As measured, SrCl2 (Fm-3m) at ambient pressure has a volume of 28.30 Å³/atom (diffraction). PET-OMAD-S (machine-learned potential) predicts that fluorite-type strontium chloride (at 0.5 GPa) has a volume per atom of 27.1 A^3/atom.
In the lab, unstrained SiS2 (I-42d) shows a volume of 21.34 Å³/atom (diffraction). r2SCAN meta-GGA predicts that tetragonal SiS2 (I-42d) (-3% biaxial strain in the (001) plane) has a volume per atom of 21.7 A^3/atom.
r2SCAN meta-GGA predicts that NaNb3Au2 (P4/mmm) has a volume per atom of 19.3 A^3/atom.
r2SCAN meta-GGA predicts that BaTi2SnO6 (P4mm) has a volume per atom of 13.3 A^3/atom.
DFT-LDA gives CdCl2-type CdBr2 (R-3m) (+1.5% uniaxial strain along [11-20]) a volume per atom of 27.1 A^3/atom.
Measurements on Li3P (P63/mmc) find a volume of 14.63 Å³/atom (167 K, diffraction). r2SCAN meta-GGA gives Li3P (Fm-3m) a volume per atom of 13.0 A^3/atom.
r2SCAN+rVV10 gives LiCuMgTe2 (P3m1) a volume per atom of 22.3 A^3/atom.
r2SCAN meta-GGA gives Cs4TaS4Cl (Pmc21) a volume per atom of 41.7 A^3/atom.
Experimentally, PbO (Pbcm) has a volume of 19.30 Å³/atom (diffraction). DFT (PBEsol) gives β-lead(II) oxide a volume per atom of 19.4 A^3/atom.
Experimentally, ScSe (Fm-3m) has a volume of 20.09 Å³/atom (diffraction). r2SCAN meta-GGA gives NaCl-type scandium monoselenide a volume per atom of 20.3 A^3/atom.
Experiment gives Ba2Cd2As3 (C2/m) a volume of 28.50 Å³/atom (170 K, diffraction). r2SCAN+rVV10 gives Ba2Cd2As3 (C2/m) a volume per atom of 28.6 A^3/atom.
PBEsol+D3(BJ) predicts that ordered K2Te0.75Se0.25 (Pm-3m) has a volume per atom of 39.4 A^3/atom.
DFT (PBE) gives CaCd3In4 (P4/mmm) a volume per atom of 25.6 A^3/atom.
PET-OMat-S (machine-learned potential) gives BaZn (Pm-3m) a volume per atom of 35.1 A^3/atom.
MACE-MPA-0 (machine-learned potential) gives PdNiSi2 (Pmc21) (+1% uniaxial strain along [001]) a volume per atom of 13.4 A^3/atom.
Experimentally, unstrained BaHgO2 (P6322) has a volume of 20.59 Å³/atom (diffraction). DFT-LDA gives BaHgO2 (R-3m) (-1% biaxial strain in the (0001) plane) a volume per atom of 21.6 A^3/atom.
Measurements on AuCu (P4/mmm) find a volume of 14.39 Å³/atom (diffraction). DFT (PBE) predicts that AuCu I has a volume per atom of 15.0 A^3/atom.
Experimentally, unstrained Ge (Fd-3m) has a volume of 22.63 Å³/atom (diffraction). PW91 predicts that diamond-cubic germanium (Fd-3m) (+1.5% biaxial strain in the (001) plane) has a volume per atom of 24.4 A^3/atom.
PET-OMAD-S (machine-learned potential) predicts that YScCu2 (Fm-3m) has a volume per atom of 18.4 A^3/atom.
r2SCAN meta-GGA gives Be(OH)F (Pmn21) a volume per atom of 8.2 A^3/atom.
In the lab, SrFe2O4 (P21/c) shows a volume of 14.32 Å³/atom (diffraction). r2SCAN+U predicts that SrFe2O4 (Cm) has a volume per atom of 16.4 A^3/atom.
Experiment gives PdS (P42/m) a volume of 17.07 Å³/atom (diffraction). SCAN gives palladium sulfide (PdS) (P42/mmc) a volume per atom of 18.6 A^3/atom.
Experiment gives unstrained NbC (Fm-3m) a volume of 11.16 Å³/atom (diffraction). r2SCAN meta-GGA gives cubic niobium carbide (+1.6% biaxial strain in the (111) plane) a volume per atom of 11.5 A^3/atom.
As measured, Li (P63/mmc) has a volume of 21.34 Å³/atom (78 K, diffraction). DFT (PBEsol) predicts that hexagonal close-packed lithium has a volume per atom of 20.1 A^3/atom.
In experiments on NaAsS2 (P21/c), the volume is 23.00 Å³/atom (diffraction). DFT (PBE) gives NaAsS2 (C2/c) a volume per atom of 23.4 A^3/atom.
r2SCAN+U+rVV10 predicts that manganese(II) chloride (MnCl2) (I-42d) has a volume per atom of 26.2 A^3/atom.
r2SCAN meta-GGA gives KYO2 (P63/mmc) a volume per atom of 16.0 A^3/atom.
r2SCAN meta-GGA predicts that PdCuZn (Cmmm) has a volume per atom of 13.2 A^3/atom.
r2SCAN meta-GGA predicts that GaBAs2 (P-4m2) (+1.2% biaxial strain in the (001) plane) has a volume per atom of 18.3 A^3/atom.
In the lab, unstrained Cu2O (Pn-3m) shows a volume of 12.96 Å³/atom (diffraction). r2SCAN meta-GGA gives cuprite cuprous oxide (+0.5% uniaxial strain along [001]) a volume per atom of 12.9 A^3/atom.
r2SCAN meta-GGA predicts that Ca3C3Cl2 (Cmcm) has a volume per atom of 18.5 A^3/atom.
r2SCAN meta-GGA gives CsRbAu (C2/m) a volume per atom of 57.5 A^3/atom.